r²SCAN predicts that CsB4O6 [Pbam] has a magnetic moment of 0.0 Bohr magnetons per atom.

r²SCAN predicts that the InPd₂Ti (110) surface [No. 225] (9.0 Å thick) has a mean nearest-neighbour distance of 2.662 Å, a distance between the top and bottom atomic planes of the slab of 7.099 Å and a shortest interatomic distance of 2.625 Å.

r²SCAN predicts that BRh₅RuZr₂ [No. 107] has a formation energy per atom of -0.8 eV atom⁻¹.

r2SCAN+rVV10 with HSE06 band edges predicts that a Ca vacancy (V_Ca) in ordered Sr₀.₅Ca₀.₅Te₀.₅Se₀.₅ [No. 160] has an unpaired electron number in the q = -1 state of 1 and an unpaired electron number in the q = -2 state of 0.00.

PET-OMat-S (machine-learned potential) predicts that Al₄AsNP₂ [No. 160] (lattice fixed to that of Ga₄NP₂As) has a lowest zone-centre optic mode frequency (negative when imaginary) of 70.51 1/cm.

As measured, GeSe (Pnma) has a thermal conductivity of 2.5 W/(m K) (300 K) and a thermal conductivity of 2.2 W/(m K) (polycrystal, 300 K). r2SCAN+rVV10 gives α-GeSe (evaluated at temperature T = 300 K) a κph ∥ a of 1.4 W/mK, a κph ∥ b of 9.0 W/mK and a lattice thermal conductivity along the c axis of 3.7 W/mK.

r2SCAN+rVV10 predicts that NaCd2GaSe3S [Cm] has a formation energy per atom of -0.9 eV atom⁻¹.

r2SCAN+rVV10 with HSE06 band edges predicts that a Se vacancy (V_Se) in ordered AgGaTe₁.₅Se₀.₅ [No. 5] (in the growth environment that most promotes this defect) has a defect formation energy with EF halfway between the VBM and CBM of 1.78 eV.

r²SCAN gives Ti4MoBi [C2/m] a bare Drude plasma energy of 2.62 eV, a smallest eigenvalue of the unscreened plasma frequency tensor of 1.92 eV, a lowest-energy plasmon of 18.59 eV, a solar absorptivity of the opaque material of 42 %, a daylight transmission at 10 nm thickness of 18 % and a hyperbolic window width of 0.00 eV.

r²SCAN predicts that La₇O₁₂Y [No. 6] has a V/N of 15 Å³/atom.

r²SCAN gives NaO₈Se₂Tl₃ [No. 164] a basal-plane hole effective mass of 2.0 m₀ and a hole effective mass along c of 1.0 m₀.

r2SCAN shifted to the HSE06 gap predicts that Ag₃O₄Ru [No. 91] has a RI at 589 nm (polarization ⊥ c) of 3.87 and a real part of the refractive index for E ∥ c at 589 nm of 3.73.

r2SCAN with HSE06 band edges predicts that the S self-interstitial (Sᵢ) in argyrodite Ag₇PS₆ (in the growth environment that most promotes this defect) (remark: further charges may be stable) has a defect formation energy with EF halfway between the VBM and CBM of 1.05 eV.

r2SCAN+rVV10 gives Fm-3m NaBr(100) on Pm-3m BaSnO3(100), fit 2 a work of separation (WoS) of 0.433 J/m^2, a smallest cross-interface atomic separation of 2.50 Å and an interface dipole Δ of 0.00759 eV.

MACE-MPA-0 (machine-learned potential) predicts that Ta3NbAs4Se4 [Pm] (remark: doubtful: it relaxed to a cell whose proportions differ from the given one's by over 8%) has a formation energy per atom of -0.4 eV atom⁻¹.

r2SCAN+U+rVV10 predicts that AgCl₄MnTl [No. 11] has an electron band mass of 0.56 m₀.

r²SCAN gives AlCr₃Se₈Zn₂ [No. 166] (remark: doubtful) an electron band mass of 0.47 m₀.

r²SCAN predicts that Nb3Mn4B7 [Cmcm] has a μ0M of 0.59 T and a degree of spin polarisation at the Fermi energy of 12 %.

r²SCAN gives Ga₂Y₂Zn [No. 127] an absorptive part of the interband relative permittivity at 3 eV of 11 and an absorptive part of the interband relative permittivity at 5 eV of 8.5.

r2SCAN+rVV10 with HSE06 band edges gives a Hg vacancy (V_Hg) in As₄Ga₄HgSe [No. 160] (in the growth environment that most promotes this defect) a defect formation energy with EF halfway between the VBM and CBM of 0.87 eV.

r²SCAN gives Hf3Rh2CuZn3 [P-62m] an absorptive part of the interband relative permittivity at 3 eV of 14 and an absorptive part of the interband relative permittivity at 5 eV of 8.4.

r²SCAN gives La₂O₃Y [No. 164] a phonon energy at which the cumulative resistivity at 77 K reaches 50% of its total of 13 meV.

r2SCAN + SOC predicts that YScO2Te [P21/m] has an undoped electrical conductivity over relaxation time along the best-conducting direction at 900 K of 0.0013 ×10¹⁸ per Ω m s, a σ2/τ (undoped, 900 K) of 0.00051 ×10¹⁸ per Ω m s and a smallest eigenvalue of the σ/τ tensor at zero doping and 900 K of 0.00023 ×10¹⁸ per Ω m s.

r²SCAN predicts that MgPd4Zn5 [P4/mmm] has a n(Pd 4d) per atom summed over filled states of 9.6, a DOS-weighted average of E − EF over occupied Pd 4d states of -3.29 eV, a n(Zn 3d) per atom summed over filled states of 10 and a DOS-weighted average of E − EF over occupied Zn 3d states of -7.52 eV.